How well do first-principles methods describe tetragonal ZrO2?

Heat capacity at 300 K
- calculated, r2SCAN, quasi-harmonic to first order, at constant pressure, with the electrons' part, if any: 57.9 J/(K mol ZrO2)
- calculated, DFT-r2SCAN: 57.87 J/(K mol ZrO2)
- calculated, PET-OMAD-S (machine-learned potential): 58.29 J/(K mol ZrO2)
- calculated, DFT-PBEsol: 57.96 J/(K mol ZrO2)
- experiment: 51.6 J/(mol K) (heat capacity, tetragonal, ceramic, 298 K)

Lattice constant c
- calculated, DFT-r2SCAN: 5.228 Å
- calculated, DFT-PBE: 5.28 Å
- calculated, RPBE: 5.373 Å
- calculated, BLYP: 5.378 Å
- calculated, DFT-HSE06: 5.2 Å
- calculated, DFT (LDA): 5.112 Å
- calculated, revPBE: 5.346 Å
- calculated, PBE+D3: 5.223 Å
- calculated, r2SCAN+rVV10: 5.202 Å
- calculated, DFT-PBEsol: 5.176 Å
- calculated, PBE0: 5.203 Å
- calculated, r2SCANh: 5.209 Å
- calculated, r2SCAN0: 5.18 Å
- calculated, HSEsol: 5.133 Å
- experiment: 5.176 Å (tetragonal, powder, XRD)
- experiment: 5.179 Å (diffraction)
- experiment: 5.174 Å (tetragonal, 298 K, in oxidized Zr(Cr0.4Fe0.6)2 powder, XRD Rietveld)

Density
- calculated, DFT-r2SCAN: 6.035 g/cm³
- calculated, r2SCAN+rVV10: 6.09 g/cm³
- calculated, PBE0: 6.11 g/cm³
- calculated, r2SCANh: 6.09 g/cm³
- calculated, DFT (LDA): 6.304 g/cm³
- calculated, DFT-PBEsol: 6.149 g/cm³
- calculated, vdW-DF3-opt2: 6.06 g/cm³
- calculated, DFT-PBE: 5.907 g/cm³
- calculated, DFT-HSE06: 6.11 g/cm³
- experiment: 6.1 g/cm³ (tetragonal, theoretical density)

Poisson's ratio
- calculated, DFT-r2SCAN: 0.331
- calculated, DFT (LDA): 0.318
- calculated, PET-OMAD-S+D3(BJ) (machine-learned potential): 0.294
- calculated, PET-OMat-S (machine-learned potential): 0.345
- calculated, PET-MAD-S 1.6+D3(BJ) (machine-learned potential): 0.314
- calculated, SevenNet-0 (machine-learned potential): 0.381
- calculated, PET-OMat-S+D3(BJ) (machine-learned potential): 0.318
- calculated, DFT-PBE: 0.361
- calculated, SevenNet-l3i5+D3(BJ) (machine-learned potential): 0.339
- calculated, WC: 0.31
- calculated, optB88-vdW: 0.345
- calculated, vdW-DF-cx: 0.318
- calculated, DFT-PBEsol: 0.322
- calculated, SevenNet-l3i5 (machine-learned potential): 0.376
- experiment: 0.31 (tetragonal, TZP ceramic)
- experiment: 0.32 (tetragonal, ceramic)

Band gap
- calculated, DFT-r2SCAN: 4.60 eV
- calculated, GW (G0W0 from PBE): 5.53 eV
- calculated, DFT-PBEsol: 3.99 eV
- calculated, GW (G0W0 from PBEsol): 5.64 eV
- calculated, MS-B86bl: 4.40 eV
- calculated, HSE12: 6.23 eV
- calculated, DFT (LDA): 3.94 eV
- calculated, G0W0 from r2SCAN, on the r2SCAN structure: 6.06 eV
- calculated, GW (G0W0 from r2SCAN): 6.06 eV
- calculated, GW (G0W0 from LDA): 5.75 eV
- calculated, AK13: 4.50 eV
- calculated, mBJ: 5.03 eV
- calculated, B3LYP: 6.00 eV
- calculated, LDA+U: 3.96 eV
- experiment: 5.8 eV (tetragonal)
- experiment: 5.78 eV (tetragonal, direct)

Electronic dielectric constant
- calculated, PBE+D3: 5.5
- calculated, B3LYP: 4.73
- calculated, HSEsol: 4.8
- calculated, r2SCAN with independent particles and G0W0's gap, on the r2SCAN structure: 4.54
- calculated, DFT (LDA): 5.596
- calculated, revPBE: 5.44
- calculated, DFT-PBE: 5.486
- calculated, r2SCANh: 4.83
- calculated, DFT-PBEsol: 5.591
- calculated, revPBE+D3: 5.49
- calculated, PBE0: 4.71
- calculated, DFT-r2SCAN: 5.07
- calculated, DFT-HSE06: 4.74
- calculated, r2SCAN with independent particles and r2SCAN's gap, on the r2SCAN structure: 5.09
- experiment: 4.9 (tetragonal, average over directions)

Lattice thermal conductivity at 300 K
- calculated, DFT-PBEsol: 5.521 W/(m K)
- calculated, PET-OMat-S+D3(BJ) (machine-learned potential): 5.007 W/(m K)
- calculated, Boltzmann equation in PBEsol: 5.48 W/(m K)
- calculated, PET-OMAD-S+D3(BJ) (machine-learned potential): 7.03 W/(m K)
- calculated, DFT-r2SCAN: 5.414 W/(m K)
- calculated, PET-OMAD-S (machine-learned potential): 5.596 W/(m K)
- calculated, PET-MAD-S 1.6+D3(BJ) (machine-learned potential): 4.812 W/(m K)
- calculated, PET-MAD-S 1.6 (machine-learned potential): 4.826 W/(m K)
- calculated, PET-OMat-S (machine-learned potential): 3.756 W/(m K)
- calculated, Boltzmann equation in r2SCAN: 5.45 W/(m K)
- experiment: 3 W/(m K) (thermal conductivity, tetragonal (Y-TZP), ceramic, yttria-stabilised)
- experiment: 2.3 W/(m K) (thermal conductivity, TZP ceramic)
- experiment: 2.5 W/(m K) (thermal conductivity, tetragonal, ceramic, 293 K, Y2O3-stabilised (Y-TZP))

Thermal expansion at 300 K
- calculated, PET-OMAD-S (machine-learned potential): 10.38 10⁻⁶/K
- calculated, DFT-r2SCAN: 10.7 10⁻⁶/K
- calculated, r2SCAN, quasi-harmonic to first order: 10.6 10⁻⁶/K
- calculated, DFT-PBEsol: 10.29 10⁻⁶/K
- experiment: 10 10⁻⁶/K (tetragonal (Y-TZP), ceramic, yttria-stabilised)
- experiment: 10.5 10⁻⁶/K (tetragonal, 273 to 1273 K)

Volume
- calculated, SevenNet-0 (machine-learned potential): 11.75 Å³/atom
- calculated, PET-OMat-S+D3(BJ) (machine-learned potential): 11.31 Å³/atom
- calculated, MACE-MPA-0+D3(BJ) (machine-learned potential): 11.53 Å³/atom
- calculated, DFT-PBE: 11.55 Å³/atom
- calculated, PBE0: 11.17 Å³/atom
- calculated, r2SCAN+SOC: 11.3 Å³/atom
- calculated, MS0: 11.39 Å³/atom
- calculated, DFT (LDA): 10.77 Å³/atom
- calculated, PBEsol+U: 11.08 Å³/atom
- calculated, r2SCAN+D4: 11.22 Å³/atom
- calculated, PET-MAD-S 1.6 (machine-learned potential): 11.31 Å³/atom
- calculated, r2SCAN0: 11.07 Å³/atom
- calculated, DFT-HSE06: 11.16 Å³/atom
- calculated, DFT-PBEsol: 11.09 Å³/atom
- experiment: 11.16 Å³/atom (diffraction)
- experiment: 11.13 Å³/atom (diffraction)

Static dielectric constant
- calculated, r2SCAN0: 42.4
- calculated, revPBE+D3: 63
- calculated, DFT-HSE06: 53.2
- calculated, DFT (LDA): 39.93
- calculated, DFT-r2SCAN: 55.87
- calculated, r2SCAN+D4: 53.2
- calculated, PBE0: 51.1
- calculated, r2SCAN+rVV10: 48.2
- calculated, HSE06+D3: 37.6
- calculated, DFT-PBEsol: 49.98
- calculated, r2SCAN+D3: 49.1
- calculated, DFT-PBE: 92.17
- calculated, B3LYP: 84.2
- calculated, PBE+D3: 61.4
- experiment: 26 (tetragonal, ceramic, 298 K, at 100 kHz)